First-principles data

| Crystal | Space group | System | Method | Result | expt. |
|---|---|---|---|---|---|
| Ca2Sb2S5 | P21/c | Sb vacancy, site 4e at 0.12 0.74 0.57 | r²SCAN+rVV10 with HSE06 band edges | zero phonon line (electron capture at charge +1) 1.25 eV; classical barrier to nonradiative capture (electron capture at charge +1) 0.01 eV | - |
| orthorhombic BaSn₂ | Pnma, No. 62 | - | B3LYP | volume 39.8 Å³/atom | BaSn2 (P-3m1): volume 34.65 Å³/atom (293 K, diffraction) |
| rhombohedral CaBi₂HfO₆ | R3, No. 146 | - | MS-B86bl | calculated band gap 3.31 eV | - |
| monoclinic Cs₃PuBr₇ | Cm, No. 8 | - | r²SCAN+rVV10 shifted to the HSE06 gap | calculated onset above band gap 0.02 eV; onset of direct absorption at 10 per μm 4.16 eV; direct absorption at 589 nm 0.81 per μm; efficiency of an ideal solar cell 0.5 μm thick by direct absorption 22.0 % | - |